Calculated properties

Within r2SCAN meta-GGA, Zr6GaTe (I4/mmm) is found to have a volume per atom of 22 Å³/atom.
Within r2SCAN meta-GGA, K2Zn2STe2 (#12) is found to have a volume per atom of 30 Å³/atom.
Zr4PdC2 (#63) was studied in r2SCAN meta-GGA, where its volume per atom equals 16 Å³/atom.
ZnSnAs2 (#8) was studied in PET-MAD-S 1.6 (machine-learned potential), where its volume per atom equals 25 Å³/atom. In the lab, ZnSnAs2 (I-42d) shows a volume of 25.04 Å³/atom (diffraction).
Within r²SCAN+rVV10, Cu2WSe4 (I-42m) is found to have a volume per atom of 24 Å³/atom.
Within r2SCAN meta-GGA, Ag3SnSe3 (#148) is found to have a volume per atom of 24 Å³/atom.
ScCoAl2 (#123) was studied in MS-B86bl, where its volume per atom equals 15 Å³/atom.
CdBe7S5Se3 (#156) was studied in SevenNet-0 (machine-learned potential), where its volume per atom equals 17 Å³/atom.